First-principles data

* In$_2$O$_4$PbZr$_2$ in P$\bar{3}$m1, #164: PBEsol volume 20.8 A^3/atom
* aluminum tantalate in P$\bar{4}$2$_1$m, #113: r²SCAN volume 10.3 A^3/atom; vs measured: AlTaO4 (C2/m): volume = 11.73 Å³/atom (diffraction)
* LiCuTe in P4/nmm: r2SCAN+rVV10 theoretical density 5.84 g cm⁻³, energy above the lowest-energy combination of other phases 37 meV atom⁻¹, E$_{coh}$ per atom 3.34 eV/atom
* BaGe$_3$Pt in I4mm, #107: r²SCAN volume 21.7 A^3/atom; vs measured: volume = 21.31 Å³/atom (293 K, diffraction)
* beryllium molybdate in F$\bar{4}$3m, #216: PET-OMat-S (machine-learned potential) bulk modulus B$_0$ 78 GPa
* B$_4$Mo$_4$Rh$_3$ in Fmmm, #69: PBE theoretical density 9.15 g cm⁻³, energy above the lowest-energy combination of other phases 351 meV atom⁻¹, E$_{coh}$ per atom 6.21 eV/atom, total DOS at the Fermi energy 0.59 per eV per atom
* TaRu3 in Pm-3m: LDA volume 14.0 A^3/atom
* langbeinite (sulfate of potash magnesia): r²SCAN ΔH$_f$ -2.12 eV/atom
* NdS in Fm-3m, +1.2% uniaxial strain along [001]: PBEsol+U volume 23.0 A^3/atom; vs measured: unstrained NdS (Fm-3m): volume = 22.92 Å³/atom (diffraction)
* D019 InNi$_3$: r²SCAN theoretical density 9.54 g cm⁻³, total DOS at the Fermi energy 0.91 per eV per atom
* gray antimony (Sb), under biaxial strain of -1% in the (10$\bar{1}$0) plane: PET-OMAD-S (machine-learned potential) volume 29.4 A^3/atom; vs measured: unstrained Sb (R-3m): volume = 30.21 Å³/atom (299 K, diffraction)
* BPd$_2$ in P$\bar{3}$m1, #164: PBEsol volume 12.5 A^3/atom; vs measured: BPd2 (Pnnm): volume = 12.47 Å³/atom (diffraction)
* Cd(OH)$_2$·4H$_2$O in C2, #5: r2SCAN+rVV10 theoretical density 2.66 g cm⁻³, energy above the lowest-energy combination of other phases 33 meV atom⁻¹, E$_{coh}$ per atom 3.53 eV/atom
* rocksalt lanthanum monoselenide, under biaxial strain of +1% in the (001) plane: PBEsol average DOS within approximately ±0.2 eV of the Fermi level 0.614 states/eV per atom, average electron speed at the Fermi level 6.661 10⁵ m/s, direction-averaged Drude plasma frequency 5.407 eV, bare in-plane plasma frequency ω$_p$,ab 5.359 eV, unscreened plasma frequency along c 5.502 eV, direction-averaged ρλ 11.94 10⁻¹⁶ Ω m²
* cooperite (platinum(II) sulfide), under biaxial strain of -1% in the (001) plane: PBEsol polycrystalline shear wave velocity 1.792 km s⁻¹, Θ$_D$ (elastic) 230.2 K
* HfTaNb2Si8 in Imm2: PBE average DOS within approximately ±0.4 eV of the Fermi level 0.411 states/eV per atom
* K2ThO3 in C2/m: r²SCAN ΔH$_f$ -2.82 eV/atom
* stishovite (silica) in P4$_2$/mnm, #136: HSE06 net magnetization 0.00 μ_B/atom
* SiH in P-3m1, sheet, 2 layers: r2SCAN+D3(BJ) cleavage energy 0.18 J/m2
* rhodium aluminide in P3m1, #156: PBEsol ρ$_{0λ}$ within the basal plane 5.882 10⁻¹⁶ Ω m², ρλ along the c-axis 19.80 10⁻¹⁶ Ω m²
* Na3As-type lithium phosphide: PBEsol Θ$_D$ (elastic) 657.7 K
* Ba$_4$OS$_3$ in Pm$\bar{3}$m, #221: PBEsol (remark: doubtful: the cell and its end members may not have kept one structure) ΔE$_{mix}$ vs. Fm$\bar{3}$m BaO and Fm$\bar{3}$m BaS 138.9 meV atom⁻¹
* lanthanum tungsten nitride in C2/m, #12: HSE06 calculated bandgap 2.87 eV; vs measured: LaWN3 (R3c): band gap = 1.2 eV (powder)
* K$_2$NaP$_3$Zn$_3$ in P$\bar{6}$2m, #189: HSE06 calculated minimum direct band gap 1.66 eV